Simulation summary

Q: What does DFT-HSE06 give for C₉H₁₅N₉OZn (Cc, #9)?
A: The calculated minimum vertical gap between the valence and conduction bands is 5.97 eV and the calculated fundamental gap including spin–orbit effects is 5.97 eV.

Task: estimate the DFT-r2SCAN result for Ba₃Sn₅ (Cmcm, #63).
Answer: plasma energy ħω_p 2.10 eV, vF,rms 3.52 ×10⁵ m/s, figure of merit ρ0λ 41.1 ×10⁻¹⁶ Ω m², minimum plasma frequency 1.82 eV, maximum plasma frequency 2.23 eV and ρλ along the most favorable axis 37.2 ×10⁻¹⁶ Ω m²

Task: estimate the DFT-r2SCAN result for CaMg5Sn6 (Immm).
Answer: wavelength of the reflectance dip 450 nm and reflectance at the dip minimum 66 %

Task: estimate the DFT-r2SCAN result for NiPd6Sn (P4/mmm).
Answer: density of states at the Fermi level 0.90 per eV per atom

Task: estimate the DFT (LDA) result for BiSI (P3m1, #156) (remark: without LO-TO splitting).
Answer: highest-frequency Γ mode without LO–TO splitting 241 cm⁻¹
Experiment gives BiSI (Pnma) a highest zone-centre phonon of 284 cm⁻¹ (film, Raman).

Q: What does BEEF-vdW give for La6As3P (Cm) (+1.5% uniaxial strain along [100])?
A: The V/N is 34 Å³/atom.

Task: estimate the DFT-r2SCAN result for Sr₄Ag₃Au (Pmm2, #25).
Answer: imaginary part of the interband dielectric function at 0.5 eV 23, imaginary part of the interband dielectric function at 0.75 eV 43, imaginary part of the interband dielectric function at 1 eV 25, imaginary part of the interband dielectric function at 1.25 eV 17, imaginary part of the interband dielectric function at 1.5 eV 12 and imaginary part of the interband dielectric function at 2 eV 8.7

Task: estimate the DFT-r2SCAN result for La3CuSnS7 (P63) (at 300 K).
Answer: κph ∥ a 1.8 W/m·K, κph ∥ b 1.8 W/m·K and lattice part of the thermal conductivity along c 2.0 W/m·K